Simulation summary

[r²SCAN] intermetallic LiPdTl2 in No. 225: mass density = 11.15 g/cc, E_compound − E_competing phases = 14 meV atom⁻¹, atomization energy per atom = 2.72 eV/atom, total DOS at the Fermi energy = 0.31 per eV per atom
[non-SCC DFTB (tight binding)] β-cristobalite silica in No. 122, under uniaxial strain of -2% in the [001] direction: V/N = 14.1 Å³ per atom; vs expt.: unstrained SiO2 (P3221): volume = 12.54 Å³/atom (diffraction)
[GFN1-xTB (tight binding)] FeSi-type cobalt monosilicide, (001) biaxial strain, ε = -2%: wavenumber of the lowest-lying optical phonon at the Brillouin zone centre (negative if imaginary) = 165.0 cm⁻¹
[Stillinger-Weber (force field)] Cd2 Hg1 S2 Se1 in No. 119: polycrystalline shear modulus in the Voigt-Reuss-Hill approximation = 31.90 GPa, Young's modulus E in the Hill approximation = 81.41 GPa, elastic constant C11 = 106.0 GPa, elastic constant C12 = 31.78 GPa, elastic constant C13 = 43.74 GPa, elastic constant C33 = 95.05 GPa
[r²SCAN+rVV10] rubidium sodium mercury chloride RbNaHg2Cl6 in No. 31: V/N = 25.5 Å³ per atom
[GGA-PBEsol] intermetallic Sr2CaHg2 in No. 139: mass density = 6.33 g/cc, total DOS at the Fermi energy = 0.65 per eV per atom
[GGA-PBEsol] fluorite-type lutetium dihydride: N(E) within ~0.2 eV of EF = 0.192 states/eV per atom, mean magnitude of the group velocity on the Fermi surface = 7.201 10⁵ m/s, intraband plasma frequency ωp (isotropic average) = 5.135 eV, ρ × λ (directional average) = 13.73 10⁻¹⁶ Ω m²
[r²SCAN+U] K3 Mn2 O6 Sb1 in No. 12: V/N = 13.8 Å³ per atom
[HSE] TlLuTe2 in R-3m: calculated band gap Eg = 0.96 eV
[HSE] chromium(II) selenide in No. 131: calculated smallest direct gap = 2.08 eV
[r²SCAN] copper diphosphide in No. 14: mass density = 4.35 g/cc, E_compound − E_competing phases = -23 meV atom⁻¹, atomization energy per atom = 3.72 eV/atom; vs expt.: density = 4.2 g/cm³
[SevenNet-0+D3(BJ) (machine-learned potential)] ScSb3SeTe5 in Cm, sheet, 1 layer: energy of cleavage = 0.40 J m⁻²